Computed values

fergusonite lutetium orthoniobate in C2/c by DD-r2SCANH with spin-orbit coupling → calculated band gap E_g 6.07 eV
KNa2B3O6 in Cc, no spin by r2SCAN → average volume per atom 12.0 Å3/atom
perovskite CdVO3 in Pnma by r2SCAN → calculated density 6.65 g/cc, cohesive energy E_c 4.94 eV/atom, Fermi-level density of states 0.26 per eV per atom
CsGaO2 in Ima2 by HSE06 → calculated direct gap E_g^dir 4.91 eV
MnFe3Al2 in C2/m by r2SCAN → ΔE_f -0.15 eV/atom
silver hydrogen fluoride in R-3m by HSE06@PBE → calculated E_g (direct) 3.527 eV
caesium tantalate in R-3 by rev-vdW-DF2 → calculated density 6.72 g/cc, energy above the convex hull of competing phases 30 meV/atom
Cs3SbS2F4 in P1, start: HSE06 by G₀W₀@HSE06 → smallest direct quasiparticle gap from G0W0 on top of HSE06 4.25 eV, smallest vertical gap relative to the band gap E_g, both from HSE06-based G₀W₀ 0.00 eV
DyCo2NiB2 in Cmmm by r2SCAN → average volume per atom 10.8 Å3/atom
zinc telluride, at 1 GPa by PBE0@PBE → calculated E_g (direct) 3.019 eV [experiment: ZnTe (F-43m) at ambient pressure: band gap = 2.26 eV (bulk)]
half-Heusler TaFeSb, +0.5% biaxial strain in the (001) plane by PET-OMat-S (machine-learned potential) → ΔE vs. the undeformed cell 0.944 meV/atom, average of the two in-plane principal stresses (tension taken as positive) 1.755 GPa
NiCr2Se2S2 in C2/m by r2SCAN+rVV10 → highest hole effective mass in any crystal direction 2.54 m0, energy separation to the next band at the valence band maximum 0.52 eV, minimum energy separation to the next conduction band for states near the CBM 0.18 eV, minimum VB1–VB2 splitting over states near the VBM 0.37 eV
orthorhombic molybdenum monoboride by PBEsol → electronic DOS in a window of about ±0.2 eV centered on the Fermi energy 0.450 states/eV per atom, average v_F 5.744 10⁵ m/s, directionally averaged bare plasma frequency 6.847 eV, directionally averaged resistivity–mean free path product 7.088 10⁻¹⁶ Ω m²
tellurium(VI) oxide in Fd-3m by r2SCAN → electron band mass 0.29 m0
SrIn2P2 in P6_3/mmc by r2SCAN+rVV10 → bulk elastic modulus 59 GPa
Ba2BiO4 in C2/m, no spin by r2SCAN → calculated density 7.05 g/cc, cohesive energy E_c 4.77 eV/atom
NbCu in P63/mmc by PBEsol → average volume per atom 16.0 Å3/atom
BaMg2SbAs in C2/m by LDA → average volume per atom 28.1 Å3/atom
Li2MgAl2 in R-3m by PBEsol → average volume per atom 16.8 Å3/atom
SiC in P-6m2, -1.5% biaxial strain in the (0001) plane by rev-vdW-DF2 → lowest optical-branch frequency at the BZ center (negative for an imaginary mode) 66.60 cm^-1
CsCaCl3 in P63/mmc by HSE06 → calculated band gap E_g 6.70 eV
rock-salt LiCl in Fm-3m by GW (G₀W₀@PBE) → calculated band gap E_g 9.08 eV [experiment: band gap = 9.5 eV (NaCl structure, approximate value)]
MgGeBr6 in R3, sheet, 2 layers by PBE+D3(BJ) → cleavage energy 0.20 J/m^2
Ce2N2S in P-3m1 by r2SCAN → total magnetic moment per atom 0.00 μB/atom
H|Si1Ge1|Cl at −1.5% strain with 20×10¹² electrons per cm² by VASP (PBE, rigid bands) → Stark-induced change in the band gap -76 meV, gate-stack CET 1.66 nm
Na2PtP in Cmcm by r2SCAN+rVV10, from the optical spectrum → Drude plasma frequency 2.84 eV
CdS2 in Pnnm by r2SCAN → ΔE_f -0.46 eV/atom
antiperovskite Ni3CdN by PBE (remark: doubtful: it includes the strain energy of another functional's geometry) → ΔE_f -0.04 eV/atom
ordered Hf0.75Ti0.25S2 in P-3m1, ultrathin sheet, 3 layers by PBE+D3(BJ) (remark: doubtful) → cleavage energy 0.50 J/m^2
CsAlAsBr7 in P3m1 by r2SCAN+rVV10 → average volume per atom 34.4 Å3/atom
cristobalite-type boron arsenate by PET-OMAD-S (machine-learned potential) → bulk elastic modulus 54 GPa [experiment: bulk modulus = 49 GPa (powder, high-pressure X-ray diffraction)]
magnesium-doped Ga2O3 with a dopant concentration of 10^15.6 cm⁻³, annealed at 700 °C after growth at 1000 °C, an anion share of 1 and a hydrogen partial pressure of 10^0 bar by HSE (33% exact exchange) with charged-cell correction (remark: hydrogen from H2 or its compound with the anion, whichever gives it the lower chemical potential) → acceptor energy level 1.25 eV